Values from experiment

Measurements on TmAgO2 (R-3m, hexagonal axes, 12 atoms per cell, powder XRD) yield a conventional cell volume of 193.5 Å³.
By experiment, one obtains for TbHg (CsCl type, Pm-3m, Z = 1) a conventional cell volume of 50.24 Å³.
Measurements on ReH5C5NClO4 (P21/c, 68 atoms per cell, 170 K, diffraction) yield a conventional cell volume of 849.4 Å³.
Measurements on Ce6Mg23Si (Fm-3m, Z = 4, 298 K, diffraction) yield a conventional cell volume of 3103 Å³.